First-principles data

We ran r²SCAN, of the electrons alone, at long wavelengths on AgGaGeSe4 in I-4 and found that its index of refraction is 2.756 and its birefringence magnitude is 0.065.

We ran r²SCAN, of the electrons alone, at long wavelengths on Na5Li4Ta3S12 in Pmn2_1 and found that its index of refraction is 1.914 and its birefringence magnitude is 0.058.

We ran r²SCAN, of the electrons alone, at long wavelengths on ZrTi2O6 in I-42d and found that its index of refraction is 2.423 and its birefringence magnitude is 0.184.

We ran r²SCAN, of the electrons alone, at long wavelengths on Sb2SeS2 in P3m1 and found that its index of refraction is 3.852 and its birefringence magnitude is 1.563.

We ran r²SCAN, of the electrons alone, at long wavelengths on Lu6Be5F28 in I-4m2 and found that its index of refraction is 1.412 and its birefringence magnitude is 0.021.

We ran r²SCAN, of the electrons alone on SBr2 in Cc and found that its index of refraction is 2.199 and its birefringence magnitude is 0.395.

We ran r²SCAN, of the electrons alone, at long wavelengths on UO2(SO4) in P3_1 and found that its index of refraction is 1.676 and its birefringence magnitude is 0.023.

When CsRbO2 in C2/c is calculated with r²SCAN, of the electrons alone, at long wavelengths, the index of refraction is 1.682 and the birefringence magnitude is 0.073.

We ran r²SCAN, of the electrons alone, at long wavelengths on NaMgF3 in Pnma and found that its index of refraction is 1.379 and its birefringence magnitude is 0.001. Measurements on NaMgF3 (Pnma) find a refractive index of 1.364 (at 589 nm, 298 K, mean refractive index in sodium light) and a size of the birefringence of 0.003 (neighborite, at 589 nm).

We ran PBE-D3 on ZIF(Be) with Cl at each of ligand sites 2, 4 and 5 and found that its refractive index n is 1.539, its DC dielectric constant is 2.62 and its mass density (ρ) is 1.61 g/cm3.

We ran r²SCAN, of the electrons alone, at long wavelengths on Sr2WO5 in Pna2_1 and found that its index of refraction is 2.013 and its birefringence magnitude is 0.073.

We ran r²SCAN, of the electrons alone, at long wavelengths on K3LiCa4(BO3)4 in R3 and found that its index of refraction is 1.582 and its birefringence magnitude is 0.011.

When Ba2MgF6 in Fm-3m is calculated with r²SCAN, of the electrons alone, at long wavelengths, the index of refraction is 1.550 and the birefringence magnitude is 0.000.

We ran r²SCAN, of the electrons alone, at long wavelengths on garnet-type Ca3Sc2Ge3O12 and found that its index of refraction is 1.881 and its birefringence magnitude is 0.000.

When Cs2Bi2ZrO6 in R-3m is calculated with r²SCAN, of the electrons alone, at long wavelengths, the index of refraction is 1.979 and the birefringence magnitude is 0.274.

When Rb2Ti6O13 in C2/m is calculated with HSE06, of the electrons alone, at long wavelengths, the index of refraction is 1.844 and the birefringence magnitude is 0.378.